When rutile NiF₂ in P4₂/mnm is calculated with vdW-DF3-opt2, the elastic constant C33 is 212 GPa, the elastic constant C44 is 39.6 GPa and the elastic constant C66 is 95.7 GPa. In experiments on it, the C33 is 220.8 GPa (300 K, ultrasonic pulse superposition), the C44 is 46.5 GPa (300 K, ultrasonic pulse superposition) and the C66 is 99.4 GPa (300 K, ultrasonic pulse superposition).

We ran LDA on monoclinic CsBi₄Te₆ in C2/m and found that its energy of formation is -0.36 eV per atom.

We ran r2SCAN on monoclinic K₅AmMo₄O₁₆ in P2/m and found that its net moment is 0.23 μB per atom.

We ran r2SCAN on triclinic Co₅Ni₄Rh in P1 and found that its energy of formation is 0.02 eV per atom.

We ran HSE06+D3 on Er2TeS2 in Immm and found that its density is 6.28 g/cm³ and its energy above competing phases is 59 meV/atom.

We ran PBEsol on a (100) film of VWRu (thickness ≈ 8 Å) and found that its lattice constant a is 3.029 Å, its lattice constant b is 9.198 Å, its mean distance to the nearest neighbour is 2.465 Å and its height between the outermost atoms is 5.928 Å.

We ran HSE06 + spin-orbit coupling on holes in Ba2BN2F in Pnma and found that its highest power factor over relaxation time (300 K) is 9.0 ×10¹⁰ W/(m K² s) and its highest power factor over relaxation time (600 K) is 20 ×10¹⁰ W/(m K² s).

We ran r2SCAN on monoclinic La₂TiVS₆ in P2₁/c and found that its elastic constant (C44) is 54.6 GPa, its elastic constant (C55) is 37.3 GPa, its elastic constant (C66) is 46.5 GPa, its elastic constant (C15) is -0.6 GPa, its elastic constant (C25) is -1.7 GPa and its elastic constant (C35) is 4.5 GPa.